Simulation summary

At the r2SCAN with HSE06 band edges level, a hydrogen interstitial defect in Be2GeSiAs4 (I-4, No. 82) (in the growth that favours it most) shows a formation energy with Fermi level at valence band top (charge +1) of 1.40 eV and a formation energy with Fermi level at valence band top (charge -1) of 2.89 eV. At the r2SCAN+rVV10 level, amorphous Sb16Ge14Se53Te17 (remark: a learned potential made the glass) shows a mean Born charge (Ge) of 2.54 e, a mean Born charge (Sb) of 3.04 e, a mean Born charge (Se) of -1.59 e and a mean Born charge (Te) of 0.04 e. At the r2SCAN+U level, LiCdWF8 (I-4, No. 82) shows a field gradient Vzz (W) of 11.8 ×10²¹ V/m² and a field gradient's asymmetry (W) of 0.00. According to PBEsol, CsNaOsO4 (I-4, No. 82) has a shear modulus (Hill average) of 5.38 GPa, a Young's modulus (Hill average) of 14.54 GPa, an elastic constant C11 of 29.02 GPa, an elastic constant C12 of 8.36 GPa, an elastic constant C13 of 12.15 GPa and an elastic constant C33 of 24.32 GPa. According to r2SCAN+rVV10, amorphous C42Si35H23 at 2.383 g/cm³ (remark: a learned potential made the glass) has a Cahill-Pohl minimum thermal conductivity at 300 K of 1.6 W/(m K), a Cahill-Pohl minimum thermal conductivity at high temperature of 2.5 W/(m K), a longitudinal speed of sound of 9.48 km/s and a transverse speed of sound of 5.91 km/s. According to r2SCAN+D3(BJ)-ATM, a neutral vacant arsenic site (next to 3 Al and 1 In) in InAl2As3 (Cmc21, No. 36) (36-atom cell) has a net spin moment of the cell of 1 μB and a largest spin moment on one atom of 0.103 μB. According to r2SCAN, Bi5O7(NO3) (P21/c, No. 14) has a hole mass (at 8° from c) of 7.3 m_e, a hole mass (along b) of 13 m_e and a hole mass (at 8° from the normal to the bc plane) of 22 m_e. According to r2SCAN, TaCuSi (Imma) has an interband ε2 (0.5 eV) of 69, an interband ε2 (0.75 eV) of 46, an interband ε2 (1 eV) of 30, an interband ε2 (1.25 eV) of 29, an interband ε2 (1.5 eV) of 27 and an interband ε2 (2 eV) of 22. At the r2SCAN level, La2IrPt3Ga4 (P-4m2, No. 115) shows an absorption of a small sphere in water (400 to 700 nm) of 20 μm²/μm³ and an absorption of a small sphere in water (700 to 1350 nm) of 5.5 μm²/μm³. At the r2SCAN+U+rVV10 level, CsCaMnCl6 (C2) shows a calculated least direct gap of 0.89 eV. According to OFR2, α-AgAlO2 (+1.6% biaxial strain in the (0001) plane) has a calculated band gap of 1.59 eV. Experiment gives unstrained AgAlO2 (R-3m) an optical gap of 3.6 eV (powder, diffuse reflectance). At the r2SCAN level, ZrRhIrGa (I-4m2, No. 119) shows a field gradient Vzz (Zr) of -1.07 ×10²¹ V/m², a field gradient's asymmetry (Zr) of 0.00, a quadrupole coupling size (Zr) of 4.56 MHz, a highest NQR line (Zr) of 1.37 MHz, a field gradient Vzz (Rh) of 2.87 ×10²¹ V/m² and a field gradient's asymmetry (Rh) of 0.00.